formula	space group	system	theory	remark	result	experimental value
monoclinic Cu2(AsO4)F	C2/c, #15	-	r²SCAN	-	maximum altermagnetic spin splitting 0.21 eV; mean altermagnetic spin-splitting energy ⟨ΔE⟩ 0.047 eV; energy of the lowest non-altermagnetic order relative to the lowest altermagnetic order 1.3 meV per magnetic atom	-
cubic Cs3PtH	Pm-3m, #221	-	r²SCAN+rVV10	-	total magnetic moment per atom 0.00 μB/atom	-
anti-Ruddlesden–Popper Ca4As2O	I4/mmm	-	the RPA on formation and cohesion (on PBEsol's orbitals)	-	E_coh (RPA) 3.87 eV atom⁻¹	-
fluorite CdF2	-	-	PET-OMAD-S+D3(BJ) (machine-learned potential)	-	cell volume per atom 12.8 A^3/atom	volume = 13.03 Å³/atom (diffraction)
Sr3Ca2Au2O8	Fmmm	-	HSE06	-	calculated E_g (direct) 3.00 eV	-
gamma-TiCu	-	(001) in-plane biaxial strain of +2%	EAM (force field)	-	cell volume per atom 15.0 A^3/atom	unstrained TiCu (P4/nmm): volume = 14.22 Å³/atom (diffraction)
cubic HfPtSi	F-43m, #216	-	rSCAN	without LO-TO splitting	maximum zone-center phonon frequency (no LO-TO splitting) 262 1/cm	-
hexagonal VOF	P-6m2, #187	-	PBE	-	formation energy per atom -2.44 eV atom⁻¹	-
hexagonal Mn3Fe3Si2P	P-62m, #189	double counting: fixed, kelvin: 600	PBEsol+DMFT at 600 K with a fixed double counting	-	share of the density of states projected onto magnetic ions at the poorer gap edge in dynamical mean-field theory (0 if there is no gap or a wide band sets it) 0.0 %	-
KO3Cl phase II	R3m, #160	-	PBEsol	-	Voigt–Reuss–Hill shear modulus 10.79 GPa; Young's modulus (Voigt–Reuss–Hill average) 26.68 GPa; single-crystal elastic constant C11 41.85 GPa; single-crystal elastic constant C12 13.04 GPa; single-crystal elastic constant C13 12.25 GPa; single-crystal elastic constant C33 14.77 GPa	-
CuPt-ordered Ga0.5Al0.5As	-	-	PBEsol	-	electron effective mass m* 0.06 m0	-
tetragonal ZnSbBr4	P-42c, #112	-	r²SCAN+rVV10	-	formation energy per atom -0.75 eV atom⁻¹	-
trigonal Pb3TeI4	P-3m1, #164	-	r²SCAN+rVV10	-	total magnetic moment per atom 0.00 μB/atom	-
trigonal CsAu3S2	P-3m1, #164	-	PBEsol	-	lowest ω_opt(Γ) (< 0 if imaginary) 41.33 1/cm	-
Nb2O5	C2	-	the Bethe-Salpeter equation (on r²SCAN's bands)	-	first bright exciton's total oscillator strength 0.52 per nm³; E(S_1) − E(T_1) 69.4 meV; oscillator strength f of the lowest-energy bright exciton, maximized over light polarization 1.5 per nm³; S_1 exciton binding energy (BSE) 0.378 eV; E(first bright exciton) − E(S_1) 0.000 meV; E(first non-dark singlet) − E(S_1) 0.000 meV	-
Mo4O11	Pnma	-	r²SCAN+U	-	formation energy per atom -1.92 eV atom⁻¹	Mo4O11 (phase not stated): formation enthalpy = -2807 kJ/mol